Calculations on tetragonal NaMn$_2$As$_2$ [I4/mmm, tetragonal] with DFT-r2SCAN yield a largest atom-resolved magnetic moment of 3.73 Bohr magnetons, a magnetization of 0.00 T, an abs((N_↑ − N_↓)/(N_↑ + N_↓)) at E$_F$ of 0.0 % and an energy by which FM order is favored over the best competing order of -309 meV per magnetic atom.
With DFT-PBE, we obtain for tetragonal LaNiAsO [P4/nmm, tetragonal] a density of 6.78 g/cm3, a signed distance to the hull of all other phases (positive above) of -45 meV/atom, an energy of cohesion of 5.65 eV/atom and a density of states at the Fermi level of 0.41 per eV per atom.
Calculations on bcc Li (biaxial ε$_∥$ = -1.6%, (001) plane) with DFT-PBEsol yield an atomic volume of 20.2 Å^3/atom. When unstrained Li (Im-3m) is measured, the volume is 21.63 Å³/atom (293 K, diffraction).
Calculations on cubic MnIr$_3$ [Pm$\bar{3}$m, cubic] with DFT-PBE yield a largest atom-resolved magnetic moment of 2.52 Bohr magnetons, a magnetization of 0.43 T, an abs((N_↑ − N_↓)/(N_↑ + N_↓)) at E$_F$ of 52 % and an energy by which FM order is favored over the best competing order of 31 meV per magnetic atom.